DFT results

PBEsol gives CuAl2-type AgIn2 (at 1 GPa) a volume of 21.5 Å³/atom. In the lab, AgIn2 (I4/mcm) at ambient pressure shows a volume of 22.17 Å³/atom (diffraction).
r²SCAN+rVV10 gives LiBaCl3 (R-3c) a volume of 23.1 Å³/atom.